First-principles data

r2SCAN run on LaCuBN [No. 129] finished: formation energy = -0.9 eV per atom
PBEsol run on Mg2LaZn4 [No. 139] finished: formation energy = -0.2 eV per atom
r2SCAN+rVV10 run on α-uranyl dihydroxide finished: formation energy = -2.3 eV per atom; vs experiment: formation enthalpy = -365.2 kcal/mol, or -2.262 eV/atom (α, 298 K)
r2SCAN+rVV10 run on C10H14 [No. 14] finished: formation energy = 0.0 eV per atom
r2SCAN run on Zn4Hf4BiSb3 [No. 107] finished: formation energy = -0.3 eV per atom
optB88-vdW run on PtTeSeS3 [No. 2] (remark: doubtful: it includes the strain energy of another functional's geometry) finished: formation energy = -0.2 eV per atom
r2SCAN run on ordered In0.25Al0.75P [No. 215] finished: formation energy = -0.6 eV per atom
r2SCAN run on HfZrN [No. 31] finished: formation energy = -1.4 eV per atom
r2SCAN+U run on Ca3BiMn4O12 [No. 6] finished: formation energy = -2.3 eV per atom
r2SCAN+D3(BJ) run on In6GaAs7 [No. 160] finished: formation energy = -0.4 eV per atom
r2SCAN run on La2Zn2Si [No. 12] finished: formation energy = -0.5 eV per atom
r2SCAN run on ordered Mg0.5Zn0.5 [No. 62] finished: formation energy = -0.1 eV per atom; vs experiment: MgZn (phase not stated): formation enthalpy = -4 kcal/mol (298 K)
r2SCAN+rVV10 run on Cu2MnHfS4 [No. 33] finished: formation energy = -1.0 eV per atom
r2SCAN run on LaCo2AlC [No. 63] finished: formation energy = -0.2 eV per atom
SCAN+rVV10 run on In2B2PAs3 [No. 8] (remark: doubtful: it includes the strain energy of another functional's geometry) finished: formation energy = 0.1 eV per atom
r2SCAN+rVV10 run on C10H8Cl2N2S2Sn [C2/c] finished: formation energy = -0.1 eV per atom
PBEsol run on CaPdSnGe [No. 36] finished: formation energy = -0.7 eV per atom
r2SCAN run on Fe2PtGe [No. 123] finished: formation energy = -0.2 eV per atom
r2SCAN run on BaMg2LaFe [No. 74], C2/m order finished: formation energy = 0.2 eV per atom
r2SCAN run on CsNaTe [No. 187] finished: formation energy = -1.2 eV per atom
PBEsol+D3(BJ) run on ordered Mg0.75Hg0.25S [No. 215] (remark: doubtful: it includes the strain energy of another functional's geometry) finished: formation energy = -1.2 eV per atom
r2SCAN+U run on Ba2PrWO6 [No. 12] finished: formation energy = -3.0 eV per atom
r2SCAN+U run on NiCoFeO4 [No. 74] finished: formation energy = -1.4 eV per atom
r2SCAN-L run on NbRuNiAl [No. 119] finished: formation energy = -0.5 eV per atom
r2SCAN run on MgZr2Ir5B2 [P4/mbm] finished: formation energy = -0.8 eV per atom
r2SCAN+SOC run on BaRu2Ge2 [No. 70] (remark: doubtful: it includes the strain energy of another functional's geometry) finished: formation energy = -0.5 eV per atom
r2SCAN+SOC run on HfNb3V2N6 [No. 156] finished: formation energy = -1.3 eV per atom
BLYP run on ErPO4 [I41/amd] finished: formation energy = -3.1 eV per atom; vs experiment: formation enthalpy = -1985 kJ/mol (powder, 298 K, oxide-melt drop solution calorimetry)
LDA run on Ni2Pd2Sn3 [No. 38] finished: formation energy = -0.3 eV per atom
r2SCAN+rVV10 run on Cd0.879Pb0.121Te [No. 216], substitutionally disordered alloy (remark: The cell didn't keep the structure that is given, since its atoms moved up to 1.0 Å from their sites and it was strained by 4%, so its values are those of a distorted form) finished: formation energy = -0.5 eV per atom
r2SCAN run on Zn3CoTaN4 [No. 14] finished: formation energy = -0.4 eV per atom
r2SCAN+SOC run on VPd11 [Cmmm] (remark: doubtful: it includes the strain energy of another functional's geometry) finished: formation energy = -0.1 eV per atom